DFT results

We ran r2SCAN on PtAu2Sn3 (space group R-3c) and found that its ratio of absorption cross-section to particle volume for a small sphere suspended in water at wavelengths of 400 to 700 nm is 14 μm²/μm³ and its ratio of absorption cross-section to particle volume for a small sphere suspended in water at wavelengths of 700 to 1350 nm is 3.7 μm²/μm³.
We ran r²SCAN+rVV10 on amorphous germanium-antimony-tellurium-selenium (25 at.% Ge, 45 at.% Sb, 16 at.% Te and 14 at.% Se) (remark: a learned potential made the glass; this method failed its lab check; its conductivities tend to be low) and found that its κ_AF at room temperature is 0.160 W/mK and its 300 K thermal diffusivity is 0.122 mm²/s.
When tetragonal chalcocite (copper(I) sulfide) (300 K) is calculated with r2SCAN, the cubic anharmonicity of the forces at classical thermal amplitudes as a percentage of the harmonic term is 30, the four-phonon percentage of the total scattering rate of heat-carrying phonons is 17 and the percentage of κ_lat carried by phonon coherences is 21.
When LiZrRhSi (space group F-43m) is calculated with WC, the calculated energy gap is 1.54 eV.
We ran r²SCAN+rVV10 with HSE06 band edges on 1L Bi2Te3 supported on ZrSiTe (remark: this method failed a lab check: a barrier's change between two contacts, against spectra) and found that its hole Schottky barrier is 0.750 eV.
We ran r²SCAN+rVV10 on monoclinic Ga2AlTe3 (space group #12) and found that its energy above the convex hull is 0.0 meV per atom, its cohesive energy per atom is 3.32 eV atom⁻¹, its density is 4.93 g/cm^3 and its formation energy with SOC is -0.426 eV atom⁻¹.
We ran r²SCAN + SOC on hole carriers in 1T-hafnium diselenide (remark: The undoped crystal's own electrons and holes change the coefficient by 10 μV/K or more up to 10¹⁸ per cm³ at 600 K and up to 10¹⁹ at 900 K, and the second set's often at heavier doping and lower temperature too. Those values hang on the gap, and on giving electrons and holes the same relaxation time. r2SCAN usually makes a gap too narrow. HSE06 gives these bands a gap of 0.96 eV) and found that its maximum PF/τ at room temperature is 8.4 ×10¹⁰ W/(m K² s), its maximum PF/τ at 600 K is 23 ×10¹⁰ W/(m K² s) and its maximum PF/τ at 900 K is 39 ×10¹⁰ W/(m K² s).
We ran HSE06 on Hf on Al's site next to interstitial N in wurtzite AlN (space group P63mc) and found that its (2+/+) defect level above the top of the valence band is 0.76 eV, its (2+/+) defect level below the bottom of the conduction band is 4.83 eV, its (+/0) defect level above the top of the valence band is 1.86 eV, its (+/0) defect level below the bottom of the conduction band is 3.74 eV, its (0/2-) defect level above the top of the valence band is 4.36 eV and its (0/2-) defect level below the bottom of the conduction band is 1.24 eV.
When a neutral N vacancy (next to 1 Cr, 4 Nb and 1 Ti) in Cr2Ti2NbN5 (space group I4mm) (50-atom cell, from the pure elements) is calculated with SevenNet-l3i5 (machine-learned potential) (remark: not the ground state), the ΔE_f is 1.18 eV.
When hexagonal lutetium (Lu) (space group #194) is calculated with RPBE, the orientation-averaged shear modulus G is 28.8 GPa, the E (polycrystalline average) is 70.7 GPa, the Poisson coefficient ν in the isotropic approximation is 0.226, the C11 is 84.6 GPa, the C12 is 28.0 GPa and the C13 is 19.2 GPa. In experiments on it, the shear modulus is 27.2 GPa (single crystal, Hill average of measured single-crystal constants), the Young's modulus is 68.6 GPa (hcp, 300 K), the Poisson's ratio is 0.261 (hcp, 300 K), the C11 is 86.2 GPa (single crystal), the C12 is 32 GPa (single crystal, ultrasonic) and the C13 is 28.3 GPa (hcp, single crystal, 77.2 K).
We ran r2SCAN on orthorhombic Ag2Zn7 (space group #63) and found that its interband ε_2 at 3 eV is 16 and its interband ε_2 at 5 eV is 2.3.
We ran r²SCAN+rVV10 on CrW2Se2S4 (space group R3m) and found that its B_0 is 53 GPa.